Calculated properties

Calculations on Ac3FeO6 (Cmc2_1) with r²SCAN+U yield a Bader volume averaged over Fe sites of 10.6 Å^3, a Bader volume averaged over Ac sites of 22.2 Å^3 and a Bader volume averaged over O sites of 16.3 Å^3. With DFT-r2SCAN, we obtain for Mg2CrIr5B2 (P4/mbm) an unsigned quadrupole coupling constant (QCC) of Cr of 8.29 MHz, a highest ν_NQR(Cr) of 4.15 MHz, a zz component of the B electric-field-gradient tensor in its principal axis system of 0.27 ×10²¹ V/m² and an unsigned quadrupole coupling constant (QCC) of B of 0.269 MHz. With DFT-r2SCAN, we obtain for BaLa4Cu5O12 (P4/m) a stiffness coefficient c11 of 199 GPa, a stiffness coefficient c12 of 90.9 GPa, a stiffness coefficient c13 of 86.2 GPa, a stiffness coefficient c33 of 264 GPa, a stiffness coefficient c44 of 30.5 GPa and a stiffness coefficient c66 of 69.2 GPa. With r²SCAN+rVV10, we obtain for the Ba3In2O6(001) [I4/mmm]/Rb2Te(110) [Fm-3m] interface a work of separation of 0.42 J/m^2, a shortest interatomic distance across the interface of 2.85 Å and an interfacial dipole shift of -0.60 eV. With r²SCAN+U+rVV10 shifted to the HSE06 gap, we obtain for Ni(NO3)2·4H2O (P-1) a direct-transition absorption onset at α = 1 × 10⁴ cm⁻¹ of 5.64 eV, a theoretical absorption onset energy minus bandgap of 0.46 eV, a direct-transition absorption onset at α = 10 × 10⁴ cm⁻¹ of 6.31 eV, an optical absorption coefficient for vertical transitions at a wavelength of 589 nm of 0.00 per μm and an ideal solar cell efficiency for a 0.5 μm thick absorber with direct absorption only of 0.0 %. Calculations on Zr3As4 (I-43d) with DFT-r2SCAN yield a lowest zone-center optical phonon frequency (negative if imaginary) of 96.24 cm-1. With r²SCAN+rVV10, we obtain for the Mössbauer signal from 189Os nuclei in Y6OsCl10 (P-1) a δ(Os) relative to the ¹⁸⁹Ir source of -3.14 mm/s. Calculations on holes in the valence band of cubic NiAs2 with r²SCAN+SOC (remark: The undoped crystal's own electrons and holes change the coefficient by 10 μV/K or more up to 10²¹ per cm³ at 300 K, up to 10²¹ at 600 K and up to 10²¹ at 900 K, and the second set's often at heavier doping and lower temperature too. Those values hang on the overlap, and on giving electrons and holes the same relaxation time. r2SCAN can close a real gap. HSE06 gives these bands no gap) yield a peak τ-scaled power factor σS²/τ at 300 K of 13 ×10¹⁰ W/(m K² s), a peak τ-scaled power factor σS²/τ at 600 K of 33 ×10¹⁰ W/(m K² s) and a peak τ-scaled power factor σS²/τ at 900 K of 42 ×10¹⁰ W/(m K² s). Calculations on the KCl(110) [Fm-3m]/GeSe(001) [Pnma] interface with r²SCAN+rVV10 yield a work of separation of 0.179 J/m^2, a shortest interatomic distance across the interface of 2.85 Å and an interfacial dipole shift of -0.738 eV. Calculations on the CaCu2S2(10-11) surface (P-3m1) (Cu-terminated, with S beneath) with DFT-r2SCAN yield a theoretical surface electronic gap of 1.62 eV. With DFT-r2SCAN, we obtain for NbPt3Zn2 (P4/mmm) a DOS at the Fermi level (SOC included) of 0.36 per eV per atom and a cohesive energy including spin-orbit coupling of 4.77 eV per atom. With r²SCAN+rVV10, we obtain for BaSrRh2Ge2 (P4mm) a color coordinate L* of 70, a CIELAB red-green coordinate a* of 6, a b* (CIELAB color) of 10 and a chroma in the CIE L*a*b* colour space of 12. Calculations on TaV2MoO6 (R3) (at 5 GPa) with DFT-r2SCAN (remark: doubtful) yield a largest local magnetic moment (spin contribution) of 2.054 μ_B. Calculations on Mg14CrVO16 (P4/mmm) with DFT-r2SCAN yield a mean-field estimate of the ordering temperature of 216 K, a paramagnetic Curie–Weiss temperature of -165 K, a total magnon bandwidth W_mag of 38 meV and a maximum magnon velocity v_max of 15 km/s. Calculations on Ti4Co7Si4 (P-4m2) with DFT-r2SCAN yield a B0 of 206 GPa. Calculations on Sc2RhGa5 (I4/mmm) with DFT-r2SCAN yield a theoretical energy gap of 0.00 eV. With r²SCAN with HSE06 band edges, we obtain for N on the O site (N_O) in ordered In1.5Ga0.5O3 (Ia-3) (in the growth that favours it most) a formation energy at the VBM for charge state +3 of -0.96 eV, a formation energy at the VBM for charge state +2 of 0.17 eV, a formation energy at the VBM for charge state 0 of 2.85 eV and a formation energy at the VBM for charge state -1 of 4.87 eV. With r²SCAN+rVV10, we obtain for CsLiPaSe3 (Cmcm) an average Bader charge of Cs of 0.80 e, an average Bader charge of Li of 0.87 e, an average Bader charge of Pa of 2.10 e and an average Bader charge of Se of -1.26 e. With DFT-r2SCAN, we obtain for Li2YTl (Fm-3m) an average Bader charge of Li of 0.82 e, an average Bader charge of Y of 1.31 e and an average Bader charge of Tl of -2.96 e. Calculations on KGdGeS4 (P2_1) with r²SCAN+rVV10 yield a K RMS displacement per axis at 0 K of 0.070 Å, a Gd RMS displacement per axis at 0 K of 0.037 Å, a Ge RMS displacement per axis at 0 K of 0.042 Å and a S RMS displacement per axis at 0 K of 0.056 Å. With DFT-r2SCAN, we obtain for FrPO2N2H4 (P43212) a theoretical energy gap of 5.03 eV. Calculations on YCuTeS (R-3m) with DFT-r2SCAN yield a basal-plane hole effective mass of 0.51 m₀ and a mh* (∥ c) of 8.0 m₀. With HISS, we obtain for Ca2SnO4 (Pbam) (+3% biaxial strain in the (001) plane) a volume of 13.4 A^3/atom. When unstrained Ca2SnO4 (Pbam) is measured, the volume is 13.02 Å³/atom (diffraction). Calculations on Ti2Si3 (P6_3/mmc) with DFT-PBEsol yield a lowest zone-center optical phonon frequency (negative if imaginary) of 113.5 cm-1, an ab-plane electron-phonon resistivity at 300 K of 45.02 uOhm cm, a ρc (phonon-limited, 300 K) of 68.48 uOhm cm, an electron-phonon mass enhancement parameter λ of 0.301 and a mean free path le of conduction electrons at 300 K of 5.750 nm. With DFT-r2SCAN, we obtain for Ca2Mg3Si4 (C2/m) an ε2^inter(3 eV) of 17 and an ε2^inter(5 eV) of 7.0. Calculations on Fm-3m KF(100) on R-3 MnTiO3(0001) with r²SCAN+rVV10 yield a work of separation of 0.725 J/m^2, a shortest interatomic distance across the interface of 2.11 Å and an interfacial dipole shift of -1.54 eV. With r²SCAN, intrinsic part, bands filled at 300 K, we obtain for InSb2Te (P4/mmm) a SHC for spin along the spin-current direction (r2SCAN) of 191 ħ/e S/cm and a spin Hall conductivity σSH from the r2SCAN meta-GGA of -125 ħ/e S/cm. With DFT-r2SCAN, we obtain for non-crystalline silicon tantalum magnesium oxide (Si0.58Ta0.32Mg0.1O2.06) (remark: a learned potential made the glass) a per-atom formation energy of -2.919 eV per atom. With r²SCAN+rVV10, we obtain for the (100) surface of TlVO3 (Pbcm) a surface formation energy of 0.39 J/m^2. Calculations on InHf4Te8 (R-3m) with r²SCAN+rVV10 yield a reflectance at a wavelength of 450 nm of 27 %, a reflectance at a wavelength of 550 nm of 37 %, a reflectance at a wavelength of 633 nm of 43 % and a reflectance at a wavelength of 650 nm of 44 %. Calculations on K2MnZr3S8 (R3m) with r²SCAN+rVV10 yield an ab-plane effective electron mass of 0.69 m₀ and an electron effective mass me* along the c direction of 13 m₀. With r²SCAN+rVV10, we obtain for Cs3RbK2Cl6 (C2/m) a zz component of the Rb electric-field-gradient tensor in its principal axis system of 2.24 ×10²¹ V/m², an electric field gradient asymmetry η at the rubidium nucleus of 0.12, an unsigned quadrupole coupling constant (QCC) of Rb of 7.23 MHz, a highest ν_NQR(Rb) of 3.62 MHz, a zz component of the K electric-field-gradient tensor in its principal axis system of 0.53 ×10²¹ V/m² and an electric field gradient asymmetry η at the potassium nucleus of 0.12.